1. schmitterite (UTeO₅): r2SCAN+rVV10 bulk modulus 45 GPa
2. BaWO₄(001)/Pb₂ZrTiO₆(110) [perovskite (100)] heterointerface: r2SCAN+rVV10 with HSE06 band edges ΔEv (BaWO₄ relative to Pb₂ZrTiO₆) -2.68 eV
3. LaOs₄B₄ (space group #86): r2SCAN density of states at the Fermi level with spin-orbit coupling 0.66 per eV per atom, cohesive energy per atom with spin-orbit coupling (SOC) 7.07 eV atom⁻¹
4. MgInGaSe₄ (space group #82): r2SCAN+rVV10 band gap pressure coefficient 25.2 meV/GPa, computed V(dE_g/dV) -0.94 eV, computed aV (lowest direct gap) -0.94 eV, bulk modulus (K) 37.4 GPa
5. YCu (space group #63): r2SCAN ρ × λ (worst axis) 18.7 ×10⁻¹⁶ Ω m²
6. Gd6IrO12 (space group R-3), (11-20) surface, ending in Gd over O, from the bulk band edges: r2SCAN valence band maximum below the vacuum level 3.97 eV
7. RbKAuP (space group P21/m): PBEsol computed energy gap 0.83 eV
8. MgLaPd₂Ge₂, thin film exposing the (101̄0) face, ~8 Å thick, indexed on the ordered crystal's axes: HSE06 work function 4.59 eV
9. Y₄Ga₂O₉ (space group #14), H interstitial defect, defect formation energy minimized over growth conditions: r2SCAN with HSE06 band edges midgap formation energy 0.51 eV
10. (112̄0) AlBN₂ surface (space group #160), 7.1 Å slab: PBEsol surface energy σ 1.45 J m⁻²
11. BaYMg2Au4 (space group R-3m): r2SCAN Re(ε) at 633 nm -7.5, imaginary part of the relative permittivity at 633 nm 11
12. LuOH (space group #166): r2SCAN directionally averaged hole effective mass (harmonic mean) 0.825 mₑ
13. paramontroseite VO₂: HSE06 formation energy from the elements -2.54 eV atom⁻¹; vs lab value: V2O4 (P21/c): formation enthalpy -342 kcal/mol (298 K)
14. AlN (space group Fm-3m): HSE06 computed min. direct gap 7.35 eV, calculated density 4.16 g/cc, E_compound − E_competing phases 145 meV/atom; vs lab value: AlN (2H, P63mc): density 3.26 g/cm³; AlN (F-43m): smallest direct gap 5.93 eV (film, spectroscopic ellipsometry)
15. K4ThSe4 (space group C2/m): r2SCAN+rVV10 formation energy from the elements -1.60 eV atom⁻¹
16. AgCu2AsS4 (space group I-42m), Cu on As's site: r2SCAN with HSE06 band edges unpaired electron count at charge 0 0.00, unpaired electron count at charge -1 1